Calculated properties

We ran r2SCAN+rVV10 on ordered GeTe₀.₇₅Se₀.₂₅ [P2/c] (remark: has imaginary modes; without LO-TO splitting) and found that its top optical phonon is 189 cm-1.
When the hafnium platinum selenide HfPt₂Se₆ [P3̄m1] (8 GPa) is calculated with r2SCAN+D3(BJ) (remark: without LO-TO splitting), the top optical phonon is 255 cm-1.
We ran PET-OMat-S (machine-learned potential) on the titanium platinum arsenide Ti₆PtAs₂ [P6̄2m] (remark: without LO-TO splitting) and found that its top optical phonon is 304 cm-1.
When Cd₃In intermetallic [Pm3̄m] is calculated with DFT-LDA (remark: without LO-TO splitting), the top optical phonon is 127 cm-1.
We ran SevenNet-0 (machine-learned potential) on LiLa2NbO6 [P21/c] (remark: without LO-TO splitting) and found that its top optical phonon is 670 cm-1.
We ran SevenNet-0 (machine-learned potential) on Cu₃SeF₂ [Immm] (remark: doubtful: it relaxed to a cell whose proportions differ from the given one's by over 8%; without LO-TO splitting) and found that its top optical phonon is 264 cm-1.
When ordered In₀.₅Ga₀.₅P₀.₅Sb₀.₅ [Pmm2] (biaxially strained by +2% in the (100) plane) is calculated with r²SCAN (remark: without LO-TO splitting), the top optical phonon is 295 cm-1.
When RuPt₃ intermetallic [Pm3̄m] is calculated with DFT-LDA (remark: without LO-TO splitting), the top optical phonon is 205 cm-1.
We ran GGA-PBEsol on beta-diantimony tetroxide [C2/c] (remark: without LO-TO splitting) and found that its top optical phonon is 757 cm-1.
We ran MACE-MPA-0 (machine-learned potential) on Nb₄Ni intermetallic [C2/m] (lattice fixed to that of Nb₄Pd) (remark: without LO-TO splitting) and found that its top optical phonon is 172 cm-1.
We ran DFT-LDA on ordered IrIn₀.₅Ga₀.₅ [P4/mmm] (remark: without LO-TO splitting) and found that its top optical phonon is 228 cm-1.
When Ta₂TiZnBa₄O₁₂ [P4/mmm] is calculated with r²SCAN (remark: has imaginary modes; without LO-TO splitting), the top optical phonon is 805 cm-1.
We ran rigid-ion Morse (force field) on ilmenite-type magnesium metagermanate [R3̄] (biaxially strained by -3% in the (101̄0) plane) (remark: without LO-TO splitting) and found that its top optical phonon is 906 cm-1. As measured, unstrained MgGeO3 (R-3) has a highest zone-centre phonon of 719 cm⁻¹ (powder, 293 K, Raman spectroscopy).
We ran GGA-PBEsol on PbNbO3 [Pm-3m] (remark: without LO-TO splitting) and found that its top optical phonon is 548 cm-1.
When ordered K₀.₅Na₀.₅MgAs [P4mm] is calculated with PET-OMAD-S (machine-learned potential) (remark: without LO-TO splitting), the top optical phonon is 300 cm-1.
We ran r²SCAN on Ru₂Ba₅O₉Cl₂ [P6₃/mmc] (remark: without LO-TO splitting) and found that its top optical phonon is 765 cm-1.
We ran r2SCAN+rVV10 on ordered AgTe₀.₅S₀.₅ [Cmc2₁] (remark: without LO-TO splitting) and found that its top optical phonon is 276 cm-1.
When the scandium indium nitride Sc₂InN₃ [I4/mmm] (5 GPa) is calculated with r²SCAN (remark: without LO-TO splitting), the top optical phonon is 603 cm-1.
We ran r2SCAN+rVV10 on the barium arsenide Ba₅As₄ [Cmce] (remark: without LO-TO splitting) and found that its top optical phonon is 211 cm-1.
We ran r²SCAN on the indium aluminum iridium oxide InAlIrO₆ [P3̄1c] (remark: without LO-TO splitting) and found that its top optical phonon is 747 cm-1.
When the indium vanadium oxide In₃VO₄ [Imm2] is calculated with PET-OMAD-S (machine-learned potential) (remark: without LO-TO splitting), the top optical phonon is 797 cm-1.
We ran PET-OMAD-S (machine-learned potential) on NiCu₃Ag₂ intermetallic [P3̄m1] (under uniaxial strain of +2% in the [0001] direction) (remark: without LO-TO splitting) and found that its top optical phonon is 259 cm-1.
We ran r2SCAN+U on the calcium indium chromium fluoride CaIn₂CrF₆ [Pmmn] (remark: has imaginary modes; without LO-TO splitting) and found that its top optical phonon is 518 cm-1.
We ran r²SCAN on Mg2TiO4 [P-3m1] (remark: without LO-TO splitting) and found that its top optical phonon is 772 cm-1. When Mg2TiO4 (alloy, Fd-3m) is measured, the highest zone-centre phonon is 728 cm⁻¹ (Raman spectroscopy).